First-principles data

r2SCAN meta-GGA run on Chevrel-phase Mo3CuS4 (space group No. 2) finished: E_f = -0.7 eV per atom
r2SCAN meta-GGA run on tetragonal Ta2LaNaO7(001) surface (space group No. 119) finished: surface ionization potential (IP) = 4.5 eV
r2SCAN meta-GGA run on Si(111)/Au2Bi interface finished: γ_int = 0.54 J m⁻²
r2SCAN meta-GGA run on Na2PdC2 (space group P-3m1) finished: shear modulus = 21.4 GPa, Young's modulus E = 56.0 GPa, transverse contraction ratio = 0.31, mass per unit volume = 3.27 g/cm³, modulus of hydrostatic compression = 35.1 GPa, universal anisotropy index A^U = 14
r²SCAN+rVV10 run on B1 LuTe finished: calculated fundamental gap including spin–orbit effects = 0.00 eV
r²SCAN+rVV10 run on tetragonal Sn2BaSb2 (space group No. 139) finished: main component V_zz of the EFG tensor at Sb = -23.8 ×10²¹ V/m², asymmetry parameter of the electric field gradient at Sb = 0.00, modulus of the antimony nuclear quadrupole coupling e²Qq/h = 313 MHz, highest nuclear quadrupole resonance frequency of antimony = 93.8 MHz
r²SCAN+SOC run on FeSi (space group P6/mmm), on the lattice of FeGe finished: net magnetization = 1.1 Bohr magnetons per atom [measured: unstrained FeSi (phase not stated): saturation moment per atom 0.1 μB (5 K, disordered alloy, per Fe atom, magnetisation measurements)]
r2SCAN meta-GGA run on orthorhombic AlGaN2 (space group No. 26), evaluated at temperature T = 600 K finished: 100 × F_cubic/F_harmonic at classical thermal displacements = 18, percentage share of four-phonon interactions in the scattering of heat-conducting phonons = 5, coherences' conductivity κ_C as a percentage of total lattice thermal conductivity = 0.00
HSE06 hybrid DFT run on tetragonal K2GeBr2Cl2 (space group No. 139) finished: calculated electronic band gap = 1.9 eV
r²SCAN+SOC run on Ba3Lu4O9 (space group R3), holes (remark: The holes are so heavy that they may hop rather than move in bands, which the calculation assumes) finished: thermoelectric power at 300 K and a carrier density of 1e+18 cm⁻³ = 714 uV/K, thermoelectric power at 300 K and a carrier density of 1e+19 cm⁻³ = 517 uV/K, thermoelectric power at 300 K and a carrier density of 1e+20 cm⁻³ = 324 uV/K, thermoelectric power at 300 K and a carrier density of 1e+21 cm⁻³ = 150 uV/K
r²SCAN+rVV10 run on rhombohedral PbK3Cs3I8 (space group No. 166) finished: modulus of the potassium nuclear quadrupole coupling e²Qq/h = 0.814 MHz, highest nuclear quadrupole resonance frequency of potassium = 0.416 MHz, main component V_zz of the EFG tensor at Pb = 1.08 ×10²¹ V/m², asymmetry parameter of the electric field gradient at Pb = 0.00
r2SCAN meta-GGA run on Mn2Ga5 (space group P4/mbm) finished: on-site magnetic moment m_Mn = 2.87 μB [measured: ordered moment 1.777 μB (for Mn, neutron diffraction)]